DFT results

* layered perovskite Sr2Nb2O7 (Cmc21): r²SCAN+D3 (remark: of the electrons alone, at long wavelengths) index of refraction 2.09, birefringence 0.127 [experimental value: refractive index = 2.06 (at 589 nm, least principal value)]
* 3C-SiC (F-43m), structure relaxed with r2SCAN+D4: DFT-r2SCAN (remark: of the electrons alone, at long wavelengths) index of refraction 2.55, birefringence 0.000 [experimental value: refractive index = 2.6 (zincblende); SiC (hexagonal (synthetic moissanite), P63mc): size of the birefringence = 0.043 (single crystal, at 589 nm)]
* BiMn2O5 (Pbam): PBE+U (remark: of the electrons alone, at long wavelengths) index of refraction 2.98, birefringence 0.371
* scheelite-type KIO4, lattice parameters and atomic positions from r2SCAN+rVV10: DFT-r2SCAN (remark: of the electrons alone, at long wavelengths) index of refraction 1.65, birefringence 0.0346 [experimental value: refractive index = 1.6205 (tetragonal, at 589 nm)]
* Fe2 Na3 O12 P3 Sr1 (C2/c): HSE06, on the structure from r²SCAN+U, of the electrons alone, at long wavelengths index of refraction 1.641, birefringence 0.030
* rock-salt KI, lattice parameters and atomic positions from r2SCAN+rVV10: DFT-HSE06 (remark: on the structure from r²SCAN+rVV10, of the electrons alone, at long wavelengths) index of refraction 1.66, birefringence 0.000 [experimental value: refractive index = 1.6664 (cubic, at 589 nm)]
* rock-salt BaO (Fm-3m): BLYP (remark: of the electrons alone, at long wavelengths) index of refraction 2.00, birefringence 0.000 [experimental value: refractive index = 1.98 (rock-salt, at 589 nm)]
* orthorhombic KClO4: revPBE+D3 (remark: of the electrons alone, at long wavelengths) index of refraction 1.48, birefringence 0.00534 [experimental value: refractive index = 1.4724 (at 589 nm, tabulated value at the sodium D line)]
* zinc-blende GaP (F-43m): revPBE (remark: of the electrons alone, at long wavelengths) index of refraction 3.25, birefringence 0.000 [experimental value: refractive index = 3.452 (zinc blende, at 545 nm)]
* Al1 O9 Ta3 (P-6c2): r²SCAN, of the electrons alone, at long wavelengths index of refraction 1.629, birefringence 0.042
* Mn3 O6 W1 (R-3): HSE06, on the structure from r²SCAN+U, of the electrons alone, at long wavelengths index of refraction 2.180, birefringence 0.021
* ferroelectric LiTaO3 (R3c): r²SCAN, of the electrons alone, at long wavelengths index of refraction 2.150, birefringence 0.006 [experimental value: refractive index = 2.176 (single crystal, n0), size of the birefringence = 0.006 (single crystal, at 589 nm)]